ZrFeRhIn [F4̄3m] / DFT-r2SCAN / atomic volume 16.7 A^3/atom
GaS [R-3m], -1.2% uniaxial strain along [11-20] / PET-OMAD-S+D3(BJ) (machine-learned potential) / atomic volume 20.1 A^3/atom [lab value: unstrained GaS (P63/mmc): volume 21.57 Å³/atom (diffraction)]
Zr₃Ir [I4̄2m] / DFT-r2SCAN / atomic volume 20.8 A^3/atom [lab value: volume 20.59 Å³/atom (diffraction)]
YClBr₂ [C2/m], +2.25% isotropic strain within the (001) plane / r2SCAN+D3(BJ) / atomic volume 35.0 A^3/atom
ordered In₀.₁₂₅Ga₀.₃₇₅Al₀.₅N [R3m] / MACE-MPA-0 (machine-learned potential) / atomic volume 11.6 A^3/atom
HfTi3N4 [Pmm2] / DFT-r2SCAN / atomic volume 10.1 A^3/atom
BaY₆Si₃B₆O₂₄F₂ [P3m1] / DFT-r2SCAN / atomic volume 10.9 A^3/atom [lab value: BaY6Si3B6O24F2 (P3): volume 10.99 Å³/atom (diffraction)]
KCoInCl₆ [C2] / r2SCAN+U+rVV10 / atomic volume 26.9 A^3/atom
Ba₂AsCl [R3̄m] / DFT (LDA) / atomic volume 33.7 A^3/atom
InGaB2As4 [Cm] / DFT-PBEsol / atomic volume 18.8 A^3/atom
SnBrI [C2/m] / vdW-DF / atomic volume 40.2 A^3/atom
Co2B [I4/mcm], at 8 GPa / DFT-HSE06 / atomic volume 8.4 A^3/atom [lab value: Co2B (I4/mcm) at ambient pressure: volume 8.85 Å³/atom (diffraction)]